[lab-measured] BP (F-43m, 8 atoms per cell, diffraction): unit-cell volume = 94.2 Å³
[lab-measured] Ba2YPaO6 (Fm-3m, Z = 4, X-ray powder camera): unit-cell volume = 662.6 Å³